Simulation summary

Within r²SCAN, SrPt<sub>5</sub> in No. 191 (+2.4% biaxial strain in the (10-10) plane) is found to have a c of 4.463 Å, a calculated density of 15.35 g cm⁻³, a mean nearest-neighbour (NN) spacing of 2.766 Å, a shortest center-to-vertex distance in the Sr coordination polyhedron of 3.085 Å, a longest Sr–neighbour distance in the first coordination sphere of 3.573 Å and a strain component in the direction normal to (10-10) of -2.126 %. Experiment gives unstrained SrPt5 (Cu5Ca type, P6/mmm) a density of 16.14 g/cm³. Experiment gives unstrained SrPt5 (P6/mmm) a = 5.39, c = 4.37 Å (quoted from Pearson's handbooks).
C<sub>12</sub>H<sub>14</sub>MgN<sub>4</sub>O<sub>10</sub> in No. 2 was studied in r2SCAN+rVV10, where its average atomic basin volume of magnesium from Bader analysis equals 4.5 Å3, its average atomic basin volume of carbon from Bader analysis equals 7.2 Å3, its average atomic basin volume of oxygen from Bader analysis equals 16.2 Å3, its average atomic basin volume of nitrogen from Bader analysis equals 12.7 Å3 and its average atomic basin volume of hydrogen from Bader analysis equals 3.9 Å3.
C2/m TaSb<sub>2</sub>(001)/F-43m AlAs(100) was studied in r2SCAN+rVV10 (remark: this method failed a lab check: work of separation), where its work of separation (WoS) equals 1.77 J/m^2.
Mg<sub>3</sub>CuZn<sub>2</sub> in No. 65 was studied in r²SCAN, where its imaginary part of the interband dielectric function at 3 eV equals 4.9 and its imaginary part of the interband dielectric function at 5 eV equals 2.1.
LaCu<sub>2</sub>Ga<sub>5</sub> in No. 71 was studied in r2SCAN with the coupling to phonons, where its γ (r2SCAN, with SOC correction if any) equals 6.97 mJ/(mol K²).
The (11-20) facet of Sr<sub>3</sub>(BO<sub>3</sub>)<sub>2</sub> (strontium orthoborate) in No. 167 (on: cation) was studied in r²SCAN, where its energy of adsorption of CO at a metal or metalloid ion site equals -0.39 eV.
CaZn4Ge3 in P4/mmm was studied in PBEsol, where its D(E) averaged from about 0.4 eV below to about 0.4 eV above E<sub>F</sub> equals 0.212 states/eV per atom.
RbMoO<sub>2</sub>(AsO<sub>4</sub>) in No. 70 was studied in r²SCAN, where its K/G equals 1.84, its v<sub>l</sub> equals 4.14 km/s, its transverse wave speed c<sub>T</sub> equals 2.32 km/s, its average sound velocity equals 2.58 km/s, its Debye temperature T<sub>D</sub> equals 304 K and its minimum lattice thermal conductivity equals 0.77 W m-1 K-1.
Within Boltzmann equation in PET-OMat, on a structure that the potential relaxed and DFT didn't, FeAu<sub>4</sub>Al<sub>3</sub>O<sub>8</sub> in No. 166 (temperature: 300) is found to have an average κ<sub>L</sub> at room temperature (MLIP, BTE) of 19.46 W m-1 K-1, a κ<sub>L</sub> along the highest-κ<sub>L</sub> direction (BTE, MLIP, 300 K) of 23.97 W m-1 K-1, a Boltzmann-transport lattice thermal conductivity κ<sub>l</sub> along the poorest-conducting direction at room temperature from a machine-learned force field of 17.21 W m-1 K-1, a highest-to-lowest directional ratio of lattice thermal conductivity κ<sub>l</sub> at room temperature obtained by solving the BTE with a machine learning potential (MLP) of 1.39, an isotopically pure mean κ<sub>L</sub> at room temperature (MLIP, BTE) of 19.48 W m-1 K-1 and an average fractional linewidth Γ/ω at room temperature from the phonon BTE with an ML potential of 1.15 %.
Within r2SCAN+rVV10, CuNiTe<sub>2</sub> in No. 115 is found to have a ħω_p (intraband, unscreened) of 4.95 eV, a minimum unscreened plasma energy over polarizations of 4.42 eV, a lowest plasmon frequency of 3.37 eV, a width of the transparent window on the high-energy side of the plasmon of 0.00 eV, a LSPR quality factor −ε′/ε″ (λ = 633 nm) of 1.1 and a solar absorptance at zero transmittance of 40 %.
Within r²SCAN, Rb<sub>3</sub>Ba<sub>2</sub>PaO<sub>6</sub> in No. 12 is found to have a hole effective mass at 15° from [101] of 2.0 mₑ, an effective mass of holes in the b direction of 2.1 mₑ and a hole effective mass at 13° from [10−1] of 2.6 mₑ.
Within an optimally tuned hybrid (PBE-based), AlTaO4 in C2/m is found to have a tuned amount of Fock exchange in the short range of 28.5 % and a position variance ⟨r²⟩ − ⟨r⟩² of the tuning Wannier function of 1.02 Å².
YNi<sub>2</sub>Si in No. 194 was studied in r²SCAN, where its hyperbolic spectral bandwidth Δ(ħω) equals 0.00 eV and its ⟨ε<sub>2</sub>^inter⟩ (800–2500 nm) equals 19.
Within HSE12, TlHHfF6 in P1 (remark: without LO-TO splitting) is found to have an ω<sub>max</sub>(Γ) of 1872 cm^-1.
Rb<sub>2</sub>IrTe<sub>3</sub>O<sub>12</sub> in No. 12 was studied in r²SCAN, where its average net Bader charge per Rb atom equals 0.91 e, its average net Bader charge per Ir atom equals 1.94 e, its average net Bader charge per Te atom equals 3.44 e and its average net Bader charge per O atom equals -1.17 e.
MgNiF<sub>6</sub> in No. 148 (at 600 K) was studied in r2SCAN+U, where its 50% quantile of the κ<sub>L</sub>-weighted phonon frequency distribution for a 100 nm grain size equals 82 cm^-1 and its 90% quantile of the κ<sub>L</sub>-weighted phonon frequency distribution for a 100 nm grain size equals 285 cm^-1.
CuSnSbO<sub>6</sub> in No. 102 was studied in r²SCAN, where its Weiss temperature θ<sub>W</sub> equals -77 K.
AgV<sub>2</sub>F<sub>12</sub> in No. 2 was studied in r2SCAN+rVV10 and HSE06, where its electronic contribution to the dielectric constant equals 2.77, its ionic permittivity equals 3.61, its refractive index equals 1.66, its birefringence Δn equals 0.119, its sub-bandgap reflectance equals 0.062 and its electronic dipole polarizability equals 17.0 Å³ per formula unit.
NaTlWF<sub>6</sub> in No. 163 was studied in r2SCAN+U, where its depth of the opposite-spin VBM below the overall VBM equals 2.26 eV and its conduction band edge splitting ΔE<sub>c</sub> between spin channels equals 0.92 eV.
Li incorporated on the Zn sublattice in AgZnAsO<sub>4</sub> in No. 82 was studied in r2SCAN with HSE06 band edges (remark: further charges may be stable), where its 0–0 transition energy for electron capture starting from charge state 0 equals 1.47 eV, its lattice reorganization energy λ (e⁻ capture, initial q = 0) equals 0.79 eV, its average vibrational quantum for electron capture by a centre of charge 0 equals 54 meV, its classical electron capture barrier for charge state 0 equals 0.15 eV, its photoluminescence peak energy for radiative recombination of a conduction-band electron with the defect in charge state 0 equals 0.69 eV and its emission linewidth at room temperature for electron capture by the 0 charge state equals 0.55 eV.
Within r2SCAN+U, α-iron(II) molybdate in No. 12 is found to have a largest on-site spin moment (sphere-integrated) of 3.45 Bohr magnetons.
Within r2SCAN+rVV10, Zn substituting for Al (site 1 of 2) in Ga4Al3Sb7 in P1 (1 in 6) (remark: doubtful) is found to have a substitution energy E<sub>sub</sub> of 0.53 eV.
P6<sub>3</sub>mc BeO(11-20) grown on C2/c GdNbO<sub>4</sub>(110) was studied in r2SCAN+rVV10 with HSE06 band edges (remark: 4f levels left out), where its valence band offset ΔE<sub>v</sub> (positive if lower in GdNbO<sub>4</sub>) equals -0.665 eV and its conduction band offset ΔE<sub>c</sub> (positive if lower in GdNbO<sub>4</sub>) equals 3.74 eV.
Within r²SCAN, La<sub>3</sub>AsO<sub>3</sub> in No. 148 is found to have an in-plane (ab) hole effective mass of 1.8 mₑ and a hole eff. mass (c direction) of 34 mₑ.